DFT results

| Compound | Space group | Case | Functional | Remark | Result | experimental value |
|---|---|---|---|---|---|---|
| LiMgScTeO$_{6}$ | R3 | - | DFT (r2SCAN) | - | atomic volume 10.8 Å³ per atom | - |
| Ag$_{3}$Pd$_{3}$Se$_{8}$ | R$\bar{3}$m | - | DFT (r2SCAN) | - | heat of formation -0.18 eV atom⁻¹ | - |
| Ba2PtAu6Zn | C2/m | - | DFT (r2SCAN) | - | nearest-neighbour Au–Zn distance 2.58 angstrom; nearest-neighbour Pt–Au distance 2.70 angstrom; nearest-neighbour Ba–Au distance 3.25 angstrom | - |
| ZrTiGe | P$\bar{6}$2m | - | DFT (r2SCAN) | - | principal component of the electric field gradient at the zirconium site -2.64 ×10²¹ V/m²; η$_{Q}$(Zr) 0.70; Zr quadrupolar coupling constant C$_{Q}$ (absolute value) 11.2 MHz; frequency of the uppermost Zr NQR line 3.13 MHz; principal component of the electric field gradient at the titanium site 1.79 ×10²¹ V/m²; η$_{Q}$(Ti) 0.74 | - |
| Ca$_{2}$AuAl$_{7}$ | P$\bar{4}$m2 | - | hybrid DFT (HSE06) | doubtful: it includes the strain energy of another functional's geometry | heat of formation -0.33 eV atom⁻¹ | - |
| Co2PtSe4 | Fd-3m | - | DFT (r2SCAN) | - | density of states at the Fermi energy including spin-orbit interaction 0.42 per eV per atom | - |
| LuBiH$_{2}$O$_{2}$S$_{2}$ | Pm | - | DFT (PBEsol) | - | heat of formation -1.45 eV atom⁻¹ | - |
| AgGaCr$_{4}$Se$_{8}$ | F$\bar{4}$3m | - | DFT (r2SCAN) | - | atomic volume 21.6 Å³ per atom | - |
| YMgAl | Imma | - | DFT (r2SCAN) | - | principal component of the electric field gradient at the yttrium site 3.65 ×10²¹ V/m²; η$_{Q}$(Y) 0.74; principal component of the electric field gradient at the magnesium site 0.32 ×10²¹ V/m²; η$_{Q}$(Mg) 0.37; Mg quadrupolar coupling constant C$_{Q}$ (absolute value) 1.55 MHz; frequency of the uppermost Mg NQR line 0.454 MHz | - |
| K2Ge(IO3)6 | R-3 | Ga on Ge's site, in equilibrium with the phases into which the crystal would decompose | r2SCAN with HSE06 band edges | - | formation energy E$_{f}$ of the defect with charge +1 for a Fermi level at the top of the valence band 0.84 eV; formation energy E$_{f}$ of the defect with charge 0 for a Fermi level at the top of the valence band 0.87 eV; formation energy E$_{f}$ of the defect with charge -1 for a Fermi level at the top of the valence band 1.75 eV | - |
| silicon dioxide (SiO$_{2}$) | I$\bar{4}$ | - | HISS | - | calculated band gap E$_{g}$ 8.40 eV | SiO2 (P3221): optical gap = 8.5 eV (the onset of absorption, not the exciton's peak, at 80 K, by optical absorption, on a single crystal) |
| NaAlSi | P4/nmm | - | r2SCAN + spin-orbit coupling | The undoped crystal's own electrons and holes change the coefficient by 10 μV/K or more up to 10²¹ per cm³ at 300 K, up to 10²¹ at 600 K and up to 10²¹ at 900 K, and the second set's often at heavier doping and lower temperature too. Those values hang on the overlap, and on giving electrons and holes the same relaxation time. r2SCAN can close a real gap. HSE06 gives these bands no gap | conductivity-to-relaxation-time ratio (undoped, a direction, 300 K) 77 ×10¹⁸ per Ω m s; conductivity-to-relaxation-time ratio (undoped, a direction, 600 K) 83 ×10¹⁸ per Ω m s; conductivity-to-relaxation-time ratio (undoped, a direction, 900 K) 91 ×10¹⁸ per Ω m s; intrinsic c-axis conductivity per unit relaxation time (σ$_{c}$/τ) at room temperature 2.2 ×10¹⁸ per Ω m s; intrinsic c-axis conductivity per unit relaxation time (σ$_{c}$/τ) at T = 600 K 1.7 ×10¹⁸ per Ω m s; intrinsic c-axis conductivity per unit relaxation time (σ$_{c}$/τ) at T = 900 K 1.7 ×10¹⁸ per Ω m s | - |
| ordered W$_{0.25}$Mo$_{0.75}$Se$_{0.5}$S$_{1.5}$ | P3m1 | - | r2SCAN and r2SCAN+rVV10 | - | ordinary index of refraction n$_{o}$ (E ⊥ c) 3.845; index of refraction for c-polarized light 2.437 | - |
| Zn4OF6 | P63mc | - | DFT (r2SCAN) | - | nearest-neighbour Zn–O distance 1.86 angstrom; nearest-neighbour Zn–F distance 1.98 angstrom | - |
| ordered Ga$_{0.25}$Al$_{0.75}$P | Pmm2 | +0.75% (100) biaxial strain | DFT (PBEsol) | - | total (electronic + ionic) dielectric constant 11.2 | - |
| KTbGeS$_{4}$ | P2$_{1}$ | - | r2SCAN+rVV10 | - | Ge quadrupolar coupling constant C$_{Q}$ (absolute value) 13.8 MHz; frequency of the uppermost Ge NQR line 2.18 MHz | - |